According to hybrid DFT (HSE06), trigonal ScPaMoO6 in #163 has a calculated direct band gap of 1.32 eV. According to hybrid DFT (HSE06), a Nb vacancy (V(Nb)) in monoclinic LaNb7O12 in #14 (4e Wyckoff site, (x, y, z) = (0.16, 0.13, 0.62)) has a charge-state transition level (-/2-) referenced to the VBM of 0.86 eV, a charge-state transition level (-/2-) under the CBM of 0.34 eV, a charge-state transition level (2-/3-) referenced to the VBM of 1.05 eV and a charge-state transition level (2-/3-) under the CBM of 0.15 eV. At the r2SCAN+rVV10 level, hexagonal WSe2 in #186 (600 K) shows a lattice contribution to the thermal conductivity parallel to a of 27 W/m-K, a LTC along the b-axis of 27 W/m-K and a κ_lat (c axis) of 0.76 W/m-K. According to DFT (r2SCAN), tetragonal NiRuGe4 in #140 has a distance between nearest germanium atoms of 2.53 Å, a shortest Ru–Ge bond length of 2.57 Å and a shortest Ni–Ge bond length of 2.59 Å. According to r2SCAN+rVV10 with HSE06 band edges, P-4m2 AlInAs2(001) [zincblende (100)] on P63/mmc YCuO2(11-20) has a barrier height for holes going from AlInAs2 to YCuO2 of 1.53 eV and a barrier height for electrons going from YCuO2 to AlInAs2 of -1.00 eV. According to DFT (r2SCAN), SmMn6Ge6 in P6/mmm has a shear modulus of elasticity of 92.0 GPa, a Young modulus of 223 GPa, a Poisson's ratio ν of 0.21, a density ρ of 7.92 g/cm^3, an incompressibility K of 128 GPa and a universal elastic anisotropy (A_U) of 0.13. At the r2SCAN + SOC level, orthorhombic C2H6AlCl3Te in #57 shows a r2SCAN+SOC band gap of 4.25 eV. At the r2SCAN+U level, triclinic CuMn2CrO6 in #1 shows a magnitude of e²qQ/h at the Cr site of 3.65 MHz and a highest nuclear quadrupole resonance frequency of chromium of 2.08 MHz. At the r2SCAN+rVV10 shifted to the HSE06 gap level, monoclinic SrAg2Te2 in #15 shows a calculated absorption threshold measured from the band-gap energy of 0.39 eV, a direct absorption edge (α = 10 μm⁻¹) of 2.64 eV, a coefficient of direct absorption for 589 nm light of 0.74 per μm and an ideal PCE at 0.5 μm absorber thickness (direct transitions only) of 16.8 %. At the DFT (r2SCAN) level, Fe2NiIr in I4/mmm shows a N(E_F) of 0.60 per eV per atom. At the r2SCAN+rVV10 with HSE06 band edges level, Te-site F (F(Te)) in rhombohedral Ge2TeSe in #160 shows an acceptor ionization energy (0/-) of 0.01 eV and a charge-state transition level (0/-) under the CBM of 0.44 eV. At the r2SCAN+rVV10 level, orthorhombic In4Sb3P in #25 shows a N(E_F) with SOC of 0.001 per eV per atom. At the DFT (r2SCAN) level, monoclinic Y(SH)S in #11 shows an yttrium electric field gradient (V_zz) of -1.37 ×10²¹ V/m², an yttrium electric field gradient (EFG) asymmetry parameter of 0.04, a hydrogen electric field gradient (V_zz) of 2.20 ×10²¹ V/m², a hydrogen electric field gradient (EFG) asymmetry parameter of 0.02, a magnitude of e²qQ/h at the H site of 0.152 MHz and a highest nuclear quadrupole resonance frequency of hydrogen of 0.114 MHz. According to DFT (r2SCAN), MnIr2Ga4 in R-3m has an elastic constant C13 of 93.81 GPa, an elastic constant C33 of 272.9 GPa, an elastic constant C44 of 47.55 GPa, a largest local magnetic moment (spin contribution) of 3.713 μ_B, a ν_VRH of 0.344 and a longitudinal wave velocity of the polycrystalline aggregate of 4.622 km s⁻¹. At the DFT (r2SCAN) level, tetragonal IrIn5 in #140 shows a N(E_F) of 0.39 per eV per atom. According to r2SCAN+rVV10, an orthorhombic iron diphosphide (101)/tetragonal barium titanate (100) junction has a work of separation of 1.87 J/m², a shortest film–substrate distance of 1.68 Å and a dipole-induced potential shift at the interface of 0.31 eV. According to HSE06 + SOC, free carriers (electrons) in orthorhombic RbCu2TaTe4 in #40 has a maximum power factor divided by relaxation time at room temperature of 11 ×10¹⁰ W/(m K² s), a maximum power factor divided by relaxation time at 600 K of 18 ×10¹⁰ W/(m K² s) and a maximum power factor divided by relaxation time at 900 K of 21 ×10¹⁰ W/(m K² s). According to r2SCAN+rVV10, CO2 in Pa-3 (remark: doubtful) has a V/N of 13.4 Å3/atom. As measured, CO2 (Pa-3) has a volume of 14.82 Å³/atom (150 K, diffraction). According to hybrid DFT (HSE06), tetragonal MgAgZn2 in #119 has a density of states within about 0.4 eV of the Fermi energy of 0.208 states/eV per atom. At the hybrid DFT (HSE06) level, orthorhombic CuMgPtO4 in #74 shows a calculated direct band gap of 2.18 eV. At the DFT (r2SCAN) level, β-PbO2 in P42/mnm (at 600 K) shows a cutoff frequency for 50% of the phonon heat transport of 69 cm-1 and a cutoff frequency for 90% of the phonon heat transport of 196 cm-1. At the DFT (r2SCAN) level, Sr2Au3P in Fmmm shows a shortest Au–P bond length of 2.46 Å and a shortest Sr–Au bond length of 3.28 Å. At the DFT (r2SCAN) level, tetragonal V4C in #141 shows a V/N of 11.8 Å3/atom. According to DFT (r2SCAN), orthorhombic ScPtCu in #63 has a formation energy from the elements of -0.76 eV/atom. At the r2SCAN+rVV10 shifted to the HSE06 gap level, Cs2KYBr6 in P21/c shows a long-wavelength refractive index of 1.71, an electronic part of the relative permittivity (ε_el) of 2.91, a refractive index at 589 nm of 1.74, a long-wavelength Δn of 0.006, a birefringence at 589 nm of 0.006 and an Abbe number of 34. According to DFT (r2SCAN), a random substitutional alloy of Mn0.25Fe0.75CoP in #62 has an average magnitude of the local Fe spin moment (atomic spheres) of 2.23 μ_B, an average magnitude of the local Mn spin moment (atomic spheres) of 3.13 μ_B and an average magnitude of the local Co spin moment (atomic spheres) of 0.12 μ_B. According to DFT (r2SCAN), chalcopyrite ZnSiAs2 (remark: doubtful) has an average electron effective mass of 0.35 mₑ. According to DFT (LDA), C30H12O4 in P-1 (at 4 GPa) has a calculated lowest direct bandgap of 1.224 eV. Experimentally, C30H12O4 (P-1) has an optical gap of 2.2 eV (film, UV-vis absorption onset). According to r2SCAN+rVV10, Pm-3m Rb3AuO(110) on Fd-3m Ge(110) has a work of separation of 0.494 J/m² and a shortest film–substrate distance of 2.58 Å. According to r2SCAN+rVV10, a-InZnAlOx (In:Zn:Al = 56:28:16) (remark: a learned potential made the glass) has a Cahill-Pohl minimum thermal conductivity at room temperature of 0.93 W/m-K, a Cahill-Pohl minimum thermal conductivity at high temperature of 1.0 W/m-K, a longitudinal wave velocity of 5.12 km s⁻¹ and a shear wave velocity of 2.54 km s⁻¹. At the DFT (r2SCAN) level, rhombohedral Hf3ZrC2 in #166 shows a particle elongation (Gibbs–Wulff construction) of 1, a flatness of the equilibrium crystal habit of 1.285, a weighted surface energy of the Wulff shape of 1.99 J/m² and a formation energy of a 5 nm nanoparticle of -0.450 eV/atom. At the r2SCAN with HSE06 band edges level, a Ca-on-Li antisite (Ca(Li)) in orthorhombic LiCa7Ge3H3 in #62 (Δμ at the growth limit of lowest defect ΔH_f) shows a ΔE_f(q = +1) with the Fermi energy at the VBM of -0.19 eV and a ΔE_f(q = 0) with the Fermi energy at the VBM of 1.04 eV.